Simulation summary

With r2SCAN, we obtain for langbeinite-type Tl2Mg2Mo3O12 an average volume per atom of 16.4 Å^3/atom.
With r2SCAN, we obtain for BaZrF6 (space group P21/c) an average volume per atom of 14.2 Å^3/atom. In the lab, it shows a volume of 14.20 Å³/atom (diffraction).
Calculations on C11H12NO5P (space group P21, No. 4) with r²SCAN+rVV10 yield an average volume per atom of 9.3 Å^3/atom.
Calculations on ScZr3C2Te2 (space group P3m1, No. 156) with r2SCAN yield an average volume per atom of 18.2 Å^3/atom.
With r²SCAN+U, we obtain for CrSb(PO4)2 (space group P21/m) an average volume per atom of 12.6 Å^3/atom.
Calculations on Tl3SmY2Se6 (space group C2/m, No. 12) with r²SCAN+rVV10 yield an average volume per atom of 28.9 Å^3/atom.
With r2SCAN, we obtain for Nb2PbC (space group P63/mmc, No. 194) an average volume per atom of 16.7 Å^3/atom.
Calculations on W3Ru3Pt2 (space group Pmmm, No. 47) with r2SCAN yield an average volume per atom of 14.7 Å^3/atom.
Calculations on Mg4PtRh (space group Cmmm, No. 65) with SCAN yield an average volume per atom of 17.0 Å^3/atom.
Calculations on Mg2HfBiO6 (space group R3, No. 146) ((0001) in-plane biaxial strain of -2.4%) with r2SCAN yield an average volume per atom of 11.6 Å^3/atom.
With LDA, we obtain for Fe5Si3 (space group Im-3m) an average volume per atom of 10.0 Å^3/atom. Experiment gives Fe5Si3 (P63/mcm) a volume of 11.58 Å³/atom (diffraction).
Calculations on Ca2SnS3 (space group Immm) with LDA yield an average volume per atom of 22.3 Å^3/atom.
With r²SCAN+U, we obtain for BaLaBiCuO5 (space group P4mm, No. 99) an average volume per atom of 16.2 Å^3/atom.
With HSE06, we obtain for WMoIrCo (space group Pmmm) (+1.2% biaxial strain in the (001) plane) an average volume per atom of 13.9 Å^3/atom.
Calculations on RaSc2Os (space group P4/nmm, No. 129) with r2SCAN yield an average volume per atom of 33.8 Å^3/atom.
With PBEsol, we obtain for LiBaSrO6At (space group F-43m, No. 216) an average volume per atom of 13.6 Å^3/atom.